Task: estimate the r²SCAN result for orthorhombic UNiGa₂ (space group Cmcm, #63).
Answer: V/N 17.2 Å^3/atom

Task: estimate the r²SCAN result for orthorhombic SrCaSn (space group Pnma, #62).
Answer: V/N 35.0 Å^3/atom
Experimentally, SrCaSn (Pnma) has a volume of 35.12 Å³/atom (diffraction).

Q: What does GGA-PBEsol give for tetragonal Mg₂ZnIn (space group P4/mmm, #123)?
A: The V/N is 19.9 Å^3/atom.

Task: estimate the PET-OMAD-S (machine-learned potential) result for aluminum nitride (uniaxially strained by +1% along [112̄0]).
Answer: V/N 10.5 Å^3/atom
When unstrained AlN (P63mc) is measured, the volume is 10.43 Å³/atom (diffraction).

Task: estimate the r²SCAN result for triclinic CuCo(CO₃)₂ (space group P1̄, #2).
Answer: V/N 9.3 Å^3/atom

Q: What does optB86b-vdW give for orthorhombic KTlCuCl₃ (space group Cmcm, #63)?
A: The V/N is 25.5 Å^3/atom.

Task: estimate the r²SCAN result for monoclinic V₃MoH₄ (space group C2/m, #12).
Answer: V/N 8.2 Å^3/atom

Task: estimate the r2SCAN+rVV10 result for orthorhombic ordered ZrI₀.₅Br₂.₅ (space group Amm2, #38).
Answer: V/N 32.3 Å^3/atom

Task: estimate the GGA-PBEsol result for delta-TiCu.
Answer: V/N 13.7 Å^3/atom
In the lab, TiCu (P4/mmm) shows a volume of 14.08 Å³/atom (diffraction).

Q: What does GGA-PBEsol give for orthorhombic Dy₅ZrS₈ (space group Immm, #71)?
A: The V/N is 22.5 Å^3/atom.

Q: What does r2SCAN+rVV10 give for rhombohedral perovskite potassium niobate?
A: The V/N is 12.9 Å^3/atom.
In the lab, KNbO3 (P4mm) shows a volume of 12.98 Å³/atom (diffraction).

Task: estimate the r²SCAN result for YSi (space group Pnma).
Answer: V/N 24.7 Å^3/atom

Task: estimate the r²SCAN result for hexagonal LiEu₂ZnIn₂ (space group P6̄m2, #187).
Answer: V/N 26.2 Å^3/atom

Q: What does GFN1-xTB (tight binding) give for zinc-blende AlP (space group F-43m)?
A: The V/N is 21.5 Å^3/atom.

Q: What does r2SCAN+U give for monoclinic manganese(III) phosphate (space group C2/c, #15)?
A: The V/N is 11.0 Å^3/atom.

Task: estimate the r²SCAN result for hexagonal Li₂RhB (space group P6₃/mmc, #194).
Answer: V/N 13.8 Å^3/atom

Task: estimate the GGA-PBE result for hexagonal titanium monosulfide (space group P6̄m2, #187).
Answer: V/N 14.9 Å^3/atom
As measured, TiS (R-3m) has a volume of 14.86 Å³/atom (diffraction).

Q: What does r²SCAN give for Ni11Be9 (space group C2/m)?
A: The V/N is 8.9 Å^3/atom.

Task: estimate the r²SCAN result for rock-salt CdTe (space group Fm-3m).
Answer: V/N 28.2 Å^3/atom
Experiment gives CdTe (F-43m) a volume of 34.01 Å³/atom (diffraction).

Task: estimate the GGA-PBEsol result for antifluorite magnesium silicide.
Answer: V/N 21.1 Å^3/atom
Experiment gives it a volume of 21.34 Å³/atom (diffraction).

Task: estimate the GGA-PBEsol result for aluminum arsenide (+1.6% isotropic strain within the (111) plane).
Answer: V/N 23.5 Å^3/atom
In experiments on unstrained AlAs (F-43m), the volume is 22.67 Å³/atom (diffraction).

Task: estimate the Stillinger-Weber (force field) result for rhombohedral ordered ZnS₀.₈Se₀.₂ (space group R3m, #160).
Answer: V/N 20.4 Å^3/atom

Q: What does r²SCAN give for rhombohedral LaCuH₆ (space group R3̄m, #166)?
A: The V/N is 9.3 Å^3/atom.

Q: What does PW91 give for rock-salt magnesium selenide?
A: The V/N is 21.2 Å^3/atom.